Computed values

Crystal; Symmetry; Case; Method; Remark; Result; measured
CdSnTe4Zn2; I-4, no. 82; -; PBEsol+D3(BJ); -; lowest optical phonon at the zone centre (negative if imaginary) 14.75 cm⁻¹; -
Bi2Y; Pnma, no. 62; -; r2SCAN+rVV10; -; "electrons per atom (filled shells, Y 4d) 2.1; electrons per atom (filled shells, Bi 6s) 1.7; band centre from the Fermi level (filled shells, Bi 6s) -10.72 eV; electrons per atom (filled shells, Bi 6p) 3.4; band centre from the Fermi level (filled shells, Bi 6p) -2.39 eV"; -
La4AuTe3; Cmmm; -; HSE06; -; calculated band gap 0.00 eV; -
A15 Cr3Si; -; -2.4% isotropic strain within the (110) plane; r²SCAN; -; volume 10.9 Å³/atom; unstrained Cr3Si (Pm-3n): volume 11.81 Å³/atom (diffraction)
ordered Mg0.5Zn0.5S; R3m, no. 160; -; r²SCAN; doubtful; lattice thermal conductivity along the c axis at 300 K 13.92 W/(m K); -
ordered Hf0.5Ti0.5Ag; P4mm, no. 99; -; r²SCAN; -; states at the Fermi level 0.59 per eV per atom; -
Sr6ZnIn5; Cmmm; -; r²SCAN; -; "shear modulus 19.1 GPa; Young's modulus 47.4 GPa; Poisson ratio 0.24; density 4.91 g/cm³; hydrostatic bulk modulus 30.4 GPa; universal anisotropy index 1.9"; -
AgNdPb; P6_3mc, no. 186; (10-10) facet, half a layer of Nd termination above AgPb; r²SCAN; -; outer atoms move out from slab middle (Nd) -0.47 Å; -
In4La5Sr; P4/mmm, no. 123; -; r²SCAN; -; "resistivity times mean free path along worst axis 174 ×10⁻¹⁶ Ω m²; spin polarisation of current -17 %"; -
Ag7Cu13; P1, no. 1; (0 1 -4) facet; r²SCAN; -; surface energy 1.22 J/m2; -
AuMnO3; P2_1/m, no. 11; (1 0 0) facet, d_slab = 8.9 Å; HSE06; not the ground state; calculated band gap 0.46 eV; -
Rh2Si on Si(111), with segregated Au; -; -; r2SCAN with HSE06 band edges; this method failed its lab check; "electron barrier 0.67 eV; hole barrier 0.45 eV"; -
AlB2Ni5Sc2; P4/mbm, no. 127; -; r²SCAN; -; energy of formation -0.56 eV/atom; -
Ir3Ru3W2; Amm2, no. 38; -; HSE06; -; density of states within about 0.2 eV of the Fermi level 0.308 states/eV per atom; -
Cu2Ga3Mg2; C2/m, no. 12; -; r²SCAN; -; elastic constant (C46) 7.1 GPa; -
PtSc3Sn3; C2/m, no. 12; -; r²SCAN; -; "permittivity at 633 nm (ε1) 5.1; permittivity at 633 nm (ε2) 17"; -
1T-S2Ti; -; Ga_Ti, growth conditions most conducive to defect formation; r2SCAN+rVV10 with HSE06 band edges; further charges may be stable; formation energy with Fermi level in mid gap 1.10 eV; -
chalcopyrite MgSiP2; I-42d; on the r2SCAN structure; PBE0; -; calculated band gap 2.67 eV; band gap 2.34 eV (chalcopyrite, UV-vis-NIR transmittance)
RbK2CoH6; Fm-3m; -; r²SCAN; -; "mean Bader basin volume (Rb) 25.7 Å³; mean Bader basin volume (K) 21.4 Å³; mean Bader basin volume (Co) 12.2 Å³; mean Bader basin volume (H) 10.4 Å³"; -
CuPO3; C2/m; -; r2SCAN shifted to the HSE06 gap; -; "refractive index at long wavelengths 1.70; electronic permittivity 2.89; refractive index at 589 nm 1.73; birefringence at long wavelengths 0.179; birefringence at 589 nm 0.211; Abbe number 28"; -
LaCrO3; R-3c; -; r2SCAN+U; -; specific heat at 300 K 0.416 J/(g K); -
F-43m CuBr(110) on F-43m AlP(110); -; -; r2SCAN+rVV10 with HSE06 band edges; not checked against measurements; "valence offset (film less substrate) 0.09 eV; conduction offset (film less substrate) 0.01 eV"; -
LiPaPt6; P4/mmm; -; r²SCAN; -; field gradient Vzz (Li) 0.01 ×10²¹ V/m²; -
Pm-3m LaSn3(100) on Fm-3m SrO(100); -; -; r2SCAN+rVV10 with HSE06 band edges; this method failed a lab check: a barrier's change between two metals on one substrate; "electron barrier 0.957 eV; hole barrier 3.82 eV"; -